compound	space group	system	method	remark	result	expt.
RbNa2P	Fm-3m, No. 225	-	DFT-HSE06	-	theoretical minimum direct band gap 1.581 eV	-
SrCr2O4	Pmmn, No. 59	-	r2SCAN+U shifted to the HSE06 gap	-	refractive index extrapolated to infinite wavelength 1.98; high-frequency dielectric constant 3.90; n at 589 nm 2.02; Δn (long-wavelength limit) 0.070; birefringence Δn at 589 nm 0.080; Abbe no. 34	-
SrRhGa2	Cmcm, No. 63	-	DFT-r2SCAN	-	electric field gradient V_zz at Sr -6.69 ×10²¹ V/m²; EFG asymmetry parameter η at the Sr site 0.77; unsigned quadrupole coupling constant (QCC) of Sr 49.4 MHz; position of the highest-frequency peak in the strontium NQR spectrum 7.81 MHz; electric field gradient V_zz at Rh 6.52 ×10²¹ V/m²; EFG asymmetry parameter η at the Rh site 0.03	-
Sc6Si2BiSe3	C2/m, No. 12	-	DFT-r2SCAN	-	theoretical band gap with SOC 0.00 eV	-
Rb2CdU2Te6	C2/m, No. 12	-	r2SCAN+rVV10	-	density-of-states mass of conduction electrons 4.2 m_e; N_c at room temperature 2.1e+20 per cm³; spacing of the two lowest conduction bands in the spin channel of the CBM 0.00 eV; effective hole mass 7.1 m_e; hole density-of-states effective mass 8.2 m_e; N_v at room temperature 5.9e+20 per cm³	-
Y5IrPd4	P4/mmm	-	DFT-r2SCAN	-	small-sphere absorption in water over the 400–700 nm range 30 μm²/μm³; small-sphere absorption in water over the 700–1350 nm range 7.4 μm²/μm³	-
hcp Pb	P6_3/mmc, No. 194	relaxed from hcp	DFT-PBEsol	-	theoretical band gap 0.00 eV	Pb (phase not stated): band gap = 0 eV (a metal, no gap)
SrNdInO4	I4mm, No. 107	(110) surface plane	DFT-r2SCAN	perhaps lowered by a distortion	surface energy 1.49 J/m²	-
wurtzite-derived Mg2PN3	-	-	rev-vdW-DF2	-	cell volume per atom 10.9 Å^3/atom	volume = 10.87 Å³/atom (diffraction)
Ni(001)/KBr(110) interface	-	-	r2SCAN+rVV10	this method failed a lab check: a work of adhesion's change between two substrates	interfacial cleavage energy 0.66 J/m²; adhesion work (no more than twice the surface energy of the metal) 0.66 J/m²; θ_c 141 degrees	-
Ni3Al5	C2/m, No. 12	-	PET-OMat-S (machine-learned potential)	-	cell volume per atom 13.3 Å^3/atom	-
crystalline HfZr on amorphous Al2O3 with 2 O/nm² between them	-	-	DFT-r2SCAN	a learned potential made the glass; this method failed its lab check	WF_eff 3.669 eV	-
Ti2ZnGa	P4/mmm, No. 123	-	PET-MAD-S 1.6 (machine-learned potential)	-	lowest zone-center optical phonon frequency (negative if imaginary) 157.8 cm^-1	-
Mg5Ag3	I4/mmm	-	DFT-r2SCAN	-	cell volume per atom 18.9 Å^3/atom	-
BiSnBS4	P2_1, No. 4	sulfur monovacancy (V_S), at (0.1, 0.48, 0.92) on Wyckoff site 2a, growth optimized to form this defect	r2SCAN+rVV10 with HSE06 band edges	further charges may be stable	energy of formation for net charge +2 with the electron chemical potential at the VBM -0.17 eV; energy of formation for net charge +1 with the electron chemical potential at the VBM 0.58 eV; energy of formation for net charge 0 with the electron chemical potential at the VBM 1.40 eV	-
YScZn	I4mm, No. 107	-	DFT-r2SCAN	-	DOS at the Fermi level 0.83 per eV per atom	-
Gd4Zr3O12	P-1, No. 2	-	DFT-HSE06	-	theoretical E_g (direct) 5.77 eV	-
Cd2PaNpO8	Cmmm, No. 65	-	DFT-r2SCAN	-	cell volume per atom 14.4 Å^3/atom	-
CdGe2O5	P-1, No. 2	-	DFT-r2SCAN	-	mean Bader atomic volume of cadmium 14.0 Å^3; mean Bader atomic volume of germanium 6.8 Å^3; mean Bader atomic volume of oxygen 12.5 Å^3	-
Sr2Au4In3Sn	P-4m2, No. 115	tin-119 Mössbauer spectra	DFT-r2SCAN	-	isomer shift (IS) at the Sn site relative to CaSnO3 or SnO2 2.03 mm/s; quadrupolar splitting for Sn 0.69 mm/s; electric field gradient V_zz at Sn -8.31 ×10²¹ V/m²; EFG asymmetry parameter η at the Sn site 0.00	-
CrRh5Cu2	I4/mmm, No. 139	-	DFT-r2SCAN	-	unscreened intraband plasma energy 5.44 eV; smallest eigenvalue of the unscreened plasma frequency tensor 4.91 eV; lowest bulk plasmon energy 23.42 eV; negative of the ratio of the real to the imaginary part of the permittivity at 633 nm 0.64; solar absorptance of an opaque sample 25 %; T_vis of a 10 nm film 13 %	-
Ta2MnFe3	P6_3/mmc, No. 194	-	DFT-PBEsol	-	ρ_calc 12.98 g cm⁻³; energy relative to the most stable decomposition products -1 meV/atom; electronic DOS g(E_F) 1.28 per eV per atom	-
AgHg2AlSe4	I-42m	-	r2SCAN with spin–orbit coupling	The undoped crystal's own electrons and holes change the coefficient by 10 μV/K or more up to 10¹⁹ per cm³ at 600 K and up to 10²⁰ at 900 K, and the second set's often at heavier doping and lower temperature too. Those values, of which some even have their sign reversed, hang on the gap, and on giving electrons and holes the same relaxation time. r2SCAN usually makes a gap too narrow. HSE06 gives these bands a gap of 0.93 eV	intrinsic a-axis conductivity per unit relaxation time (σ_a/τ) at room temperature 0.00080 ×10¹⁸ per Ω m s; intrinsic a-axis conductivity per unit relaxation time (σ_a/τ) at T = 600 K 0.12 ×10¹⁸ per Ω m s; intrinsic a-axis conductivity per unit relaxation time (σ_a/τ) at T = 900 K 0.77 ×10¹⁸ per Ω m s; intrinsic electrical conductivity in the c direction divided by the relaxation time at room temperature 0.00079 ×10¹⁸ per Ω m s; intrinsic electrical conductivity in the c direction divided by the relaxation time at 600 K 0.12 ×10¹⁸ per Ω m s; intrinsic electrical conductivity in the c direction divided by the relaxation time at 900 K 0.74 ×10¹⁸ per Ω m s	-
CaAg3Sn3	R-3, No. 148	-	DFT-r2SCAN	-	ε_1 at 633 nm -9.3; optical dielectric constant (imaginary part, 633 nm) 28	-
Ca3PdP2	Pnma	-	r2SCAN shifted to the HSE06 gap	-	RI at 589 nm (along a) 3.52; refractive index at 589 nm for light polarized along b 3.67; refractive index n_c at 589 nm 3.73	-
Ca2FeCrO5	Pnma, No. 62	-	r2SCAN+U	-	a-axis hole effective mass 2.2 m_e; c-axis hole effective mass 2.3 m_e	-
MnGa2TeSe3	P1, No. 1	-	r2SCAN+rVV10 and PBEsol+U	-	frequency of the strongest IR mode 231 cm^-1; intensity of the strongest IR band 238 km/mol; infrared intensity sum 1296 km/mol; highest infrared-active longitudinal optical mode frequency 264 cm^-1	-
Li2PbGeO4	Pmn2_1, No. 31	-	DFT-r2SCAN	-	electric field gradient V_zz at Ge 3.47 ×10²¹ V/m²; EFG asymmetry parameter η at the Ge site 0.28; unsigned quadrupole coupling constant (QCC) of Ge 16.5 MHz; position of the highest-frequency peak in the germanium NQR spectrum 2.73 MHz	-
C5H10	P21/c	-	r2SCAN+rVV10 shifted to the HSE06 gap	-	refractive index extrapolated to infinite wavelength 1.59; high-frequency dielectric constant 2.53; n at 589 nm 1.60; Δn (long-wavelength limit) 0.004; birefringence Δn at 589 nm 0.004; Abbe no. 72	-
LaYIr4	F-43m, No. 216	-	DFT-r2SCAN	-	ε_2 at 3 eV excluding the intraband (Drude) term 17; ε_2 at 5 eV excluding the intraband (Drude) term 7.5	-
AgCu2O4	C2/c, No. 15	platinum on the copper site (Pt_Cu), 1 in every 8 substituted	r2SCAN+SOC	-	density of states N(E) averaged over approximately E_F ± 0.4 eV 0.357 states/eV per atom	-
Y3RuPt2	Cmmm	-	DFT-r2SCAN	-	shortest Y–Ru bond length 2.95 Å; shortest Y–Pt bond length 2.98 Å	-